Measurements on unstrained Bi2O2Se (I4/mmm) find a = 3.891, c = 12.21 Å (quoted from Boller 1973).
Q: What does hybrid DFT (HSE06) give for Bi$_{2}$O$_{2}$Se [I4/mmm, No. 139] (+3% isotropic strain within the (100) plane)?
A: The c is 12.61 Å, the D$_{calc}$ is 9.186 g cm⁻³, the average nearest-neighbour interatomic distance is 2.507 Å, the shortest O–X distance (X in the first shell) is 2.298 Å, the distance from oxygen to the furthest atom in its first coordination sphere is 2.347 Å and the ε$_{⊥}$ (normal to the (100) plane) is -1.986 %.

Q: What does DFT (r2SCAN) give for Cd3Hg2Se5 [I-4m2] (-2% uniaxial strain along [100])?
A: The c is 31.16 Å, the D$_{calc}$ is 6.499 g cm⁻³, the average nearest-neighbour interatomic distance is 2.656 Å, the shortest Hg–X distance (X in the first shell) is 2.670 Å, the distance from mercury to the furthest atom in its first coordination sphere is 2.673 Å and the average lateral strain is 0.722 %.

Task: estimate the DFT (r2SCAN) result for ZnSeO$_{4}$ [I4$_{1}$/a, No. 88] (remark: doubtful).
Answer: c 14.84 Å

Q: What does DFT (r2SCAN) give for Ti5W [P4/mmm] (remark: doubtful: two programs disagree under PBEsol)?
A: The c is 10.18 Å.

Task: estimate the DFT (r2SCAN) result for SiGe [P-4m2] (+3% uniaxial strain along [100]).
Answer: c 10.96 Å, D$_{calc}$ 3.849 g cm⁻³, average nearest-neighbour interatomic distance 2.402 Å, shortest Ge–X distance (X in the first shell) 2.403 Å, distance from germanium to the furthest atom in its first coordination sphere 2.462 Å and average lateral strain -0.557 %

Experimentally, unstrained CdSe (hexagonal, P63mc) has a = 4.3, c = 7.02 Å (single crystal) and a density of 5.67 g/cm³.
Task: estimate the DFT (r2SCAN) result for wurtzite CdSe [P63mc] (-1% biaxial strain in the (10-10) plane).
Answer: c 7.013 Å, D$_{calc}$ 5.541 g cm⁻³, average nearest-neighbour interatomic distance 2.649 Å, shortest Cd–X distance (X in the first shell) 2.649 Å, distance from cadmium to the furthest atom in its first coordination sphere 2.654 Å and ε$_{⊥}$ (normal to the (10-10) plane) 1.129 %

Experimentally, unstrained Ti5Te4 (Ti5Te4 type, I4/m) has a = 10.16, c = 3.77 Å.
Task: estimate the DFT (r2SCAN) result for Ti5Te4 [I4/m] (-2% uniaxial strain along [110]).
Answer: c 3.775 Å, D$_{calc}$ 6.422 g cm⁻³, average nearest-neighbour interatomic distance 2.784 Å, shortest Te–X distance (X in the first shell) 2.770 Å, distance from tellurium to the furthest atom in its first coordination sphere 2.896 Å and average lateral strain 0.643 %